Crystal & Symmetry & Case & Method & Remark & Result & expt. \\
\hline
ThV2O7·2H2O & P-1 & - & DFT (r2SCAN) & - & per-atom electron population of the occupied O(2p) states 4.8; occupied O 2p band centre relative to the VBM -2.10 eV; per-atom electron population of the occupied H(1s) states 0.3; occupied H 1s band centre relative to the VBM -6.51 eV & - \\
Sm2Mo4O15 & P-1 & - & DFT (r2SCAN) & - & electron DOS effective mass 8.3 m_0; CB effective density of states at 300 K 6e+20 per cm³; energy offset of the second conduction band from the first 0.28 eV; effective hole mass 30 m_0; valence-band density-of-states effective mass 13 m_0; effective valence band density of states (300 K) 1.1e+21 per cm³ & - \\
CdCl2-type CdBr2 & - & at 300 K & r2SCAN+rVV10 & - & phonon thermal conductivity in the a direction inside one 100 nm grain 1.9 W/m·K; single-grain lattice thermal conductivity κ_l (b axis, 100 nm grain) 1.9 W/m·K; lattice thermal conductivity along the c axis within a single 100 nm grain 0.49 W/m·K & - \\
Al2BiAs & I-42d & - & r2SCAN + SOC & The undoped crystal's own electrons and holes change the coefficient by 10 μV/K or more up to 10¹⁸ per cm³ at 900 K, and the second set's often at heavier doping and lower temperature too. Those values hang on the gap, and on giving electrons and holes the same relaxation time. r2SCAN usually makes a gap too narrow. HSE06 gives these bands a gap of 1.08 eV & 600 K conductivity-to-relaxation-time ratio (undoped) 0.00043 ×10¹⁸ per Ω m s; 900 K conductivity-to-relaxation-time ratio (undoped) 0.020 ×10¹⁸ per Ω m s & - \\
CeNiBiH2 & P63/mmc & - & DFT (r2SCAN) & - & net spin moment 0.0 μB/atom & - \\
GdFeO3-type YTiO3 & - & - & revTPSS & - & volume per atom 12 Å³ per atom & volume 11.47 Å³/atom (127 K, diffraction) \\
Sb on Si(001) & - & - & DFT (r2SCAN) & - & interfacial energy σ 0.51 J/m² & - \\
SrSiO3 & Pm-3m & point defect C_{O} & r2SCAN with HSE06 band edges & further charges may be stable & 0–0 transition energy for hole capture starting from charge state -1 3.56 eV; lattice reorganization energy λ (h⁺ capture, initial q = -1) 1.07 eV; ⟨ħω⟩ (h⁺ capture, initial q = -1) 80 meV; lower-bound estimate of the Huang–Rhys parameter S for hole trapping in charge state -1 13.4; classical energy barrier for hole capture by multiphonon emission at charge -1 1.45 eV; PL peak position for radiative hole capture by the -1 charge state 2.49 eV & - \\